Computed values

theta-alumina, (V_Al–H_i) defect complex
functional: hybrid DFT (HSE06)
remark: v_Al(+2) can rearrange into a lower defect; the host may rearrange around v_Al(+2)
binding energy (positive if they attract) (Fermi level at the valence band's top): 0.02 eV

tetragonal HgSe4SnTl2 (I-42m, No. 121)
functional: hybrid DFT (HSE06)
theoretical least direct gap: 1.14 eV
theoretical band gap with spin-orbit coupling: 0.93 eV
experiment: band gap 1.26 eV

tetragonal KNa2PS4 (I-42m, No. 121)
functional: DFT-PBEsol
elastic constant C44: 9.50 GPa

orthorhombic Ca3Fe2N4 (Imm2, No. 44)
functional: r2SCAN and HSE06
remark: signs depend on the cell's orientation
piezoelectric stress coefficient (e15): 0.27 C/m²
piezoelectric stress coefficient (e24): -0.24 C/m²
piezoelectric stress coefficient (e31): 0.63 C/m²
piezoelectric stress coefficient (e32): -1.09 C/m²
piezoelectric stress coefficient (e33): 0.23 C/m²

K2Cu(SeO4)2·6H2O Tutton's salt
functional: r2SCAN shifted to the HSE06 gap
onset of direct absorption at 1 per μm: 6.27 eV
theoretical onset above band gap: 1.67 eV
onset of direct absorption at 10 per μm: 8.02 eV
direct absorption at 589 nm: 0.00 per μm
efficiency of an ideal solar cell 0.5 μm thick by direct absorption: 0.0 %

orthorhombic Cd3STe3Zn (Pmm2, No. 25), uniaxially strained by +2% along [001], zero transverse strain
functional: hybrid DFT (HSE06)
lowest optical phonon at the zone centre (negative if imaginary): 35.65 cm⁻¹

rhombohedral BaRh2Sn (R-3m, No. 166)
functional: DFT (r2SCAN)
remark: doubtful
resistivity times mean free path, ρλ (along c): 109.8 10⁻¹⁶ Ω m²

monoclinic CaF5Ga (C2/c, No. 15)
functional: DFT (r2SCAN)
rms displacement at 298 K (Ca, a): 0.082 Å
rms displacement at 298 K (Ca, b): 0.087 Å
rms displacement at 298 K (Ca, c): 0.089 Å
rms displacement at 298 K (Ga, a): 0.077 Å
rms displacement at 298 K (Ga, b): 0.078 Å
rms displacement at 298 K (Ga, c): 0.076 Å

orthorhombic mercuric fluoride (Pnma, No. 62), +3% strain applied along the [100] axis
functional: DFT (r2SCAN)
lowest optical phonon at the zone centre (negative if imaginary): 38.05 cm⁻¹

monoclinic Be4P6S18 (C2/m, No. 12)
functional: r2SCAN+rVV10
layer spacing in the crystal: 6.35 Å
shortest contact between layers: 3.56 Å

orthorhombic CaFHO (Pmn21, No. 31), (100) slab, film 10.6 angstroms in thickness
functional: HISS
theoretical smallest direct gap: 6.619 eV

K3NaAg2Sb2 (Pm)
functional: r2SCAN+rVV10 shifted to the HSE06 gap
theoretical onset above band gap: 0.43 eV
onset of direct absorption at 10 per μm: 2.14 eV
direct absorption at 589 nm: 7.7 per μm
efficiency of an ideal solar cell 0.5 μm thick by direct absorption: 18.4 %

monoclinic BiF5Hg (C2/c, No. 15)
functional: r2SCAN shifted to the HSE06 gap
refractive index at 589 nm (at 28° from a): 1.76
refractive index at 589 nm (along b): 1.79
refractive index at 589 nm (at 33° from c): 1.85

monoclinic H2O3Zr (P21/c, No. 14)
functional: hybrid DFT (HSE06)
theoretical least direct gap: 6.08 eV

rhombohedral Ag3F8Pd (R-3m, No. 166)
functional: DFT (r2SCAN)
magnetic moment: 0.1 μB/atom

rhombohedral O24P6Ti3W (R3, No. 146), Al_Ti defect, 3a position with (x, y, z) = (0, 0, 0)
functional: hybrid DFT (HSE06)
remark: further charges may be stable
transition level above valence band (0/-1): 0.73 eV
transition level below conduction band (0/-1): 3.21 eV